Formula & Symmetry & Method & Result & observed \\
\hline
LaPdBN & P4/nmm, No. 129 & r2SCAN meta-GGA & magnitude of e²qQ/h at the B site 2.09 MHz; B NQR frequency ν_NQR (highest line) 1.04 MHz; EFG V_zz (N) -2.62 ×10²¹ V/m²; EFG asymmetry parameter η at the N site 0.00; magnitude of e²qQ/h at the N site 1.30 MHz; N NQR frequency ν_NQR (highest line) 0.972 MHz & - \\
bismuth vanadate (BiVO4) & Pnna, No. 52 & r2SCAN meta-GGA & magnitude of e²qQ/h at the V site 5.27 MHz; V NQR frequency ν_NQR (highest line) 1.11 MHz & BiVO4 (C2/c): quadrupole coupling 4.97 MHz (for V, for ⁵¹V, by solid-state nuclear magnetic resonance, on a polycrystal) \\
ZnPuCl6 & P-31m & r²SCAN+rVV10 & magnitude of e²qQ/h at the Cl site 16.9 MHz; Cl NQR frequency ν_NQR (highest line) 9.14 MHz & - \\
intermetallic LaCo2Cu & R3m, No. 160 & r2SCAN meta-GGA & magnitude of e²qQ/h at the Cu site 32.8 MHz; Cu NQR frequency ν_NQR (highest line) 16.4 MHz & - \\
ZnNi2AsO6 & P1 & r²SCAN+U & magnitude of e²qQ/h at the As site 26.5 MHz; As NQR frequency ν_NQR (highest line) 13.6 MHz & - \\
Na3BiCl6 & R-3 & r²SCAN+rVV10 & magnitude of e²qQ/h at the Cl site 18.1 MHz; Cl NQR frequency ν_NQR (highest line) 9.07 MHz & - \\
ScTiPt2Cu2Al2 & P-4m2, No. 115 & r2SCAN meta-GGA & magnitude of e²qQ/h at the Ti site 2.82 MHz; Ti NQR frequency ν_NQR (highest line) 0.605 MHz; EFG asymmetry parameter η at the Cu site 0.99; magnitude of e²qQ/h at the Cu site 2.89 MHz; Cu NQR frequency ν_NQR (highest line) 1.67 MHz & - \\
ZnTi(SO4)3 & R3c, No. 161 & r2SCAN meta-GGA & magnitude of e²qQ/h at the Ti site 3.57 MHz; Ti NQR frequency ν_NQR (highest line) 0.765 MHz; EFG V_zz (S) -3.83 ×10²¹ V/m²; EFG asymmetry parameter η at the S site 0.33; magnitude of e²qQ/h at the S site 6.43 MHz; S NQR frequency ν_NQR (highest line) 3.27 MHz & - \\
intermetallic LaZrPt & P4/nmm, No. 129 & r2SCAN meta-GGA & magnitude of e²qQ/h at the Zr site 23.5 MHz; Zr NQR frequency ν_NQR (highest line) 7.05 MHz & - \\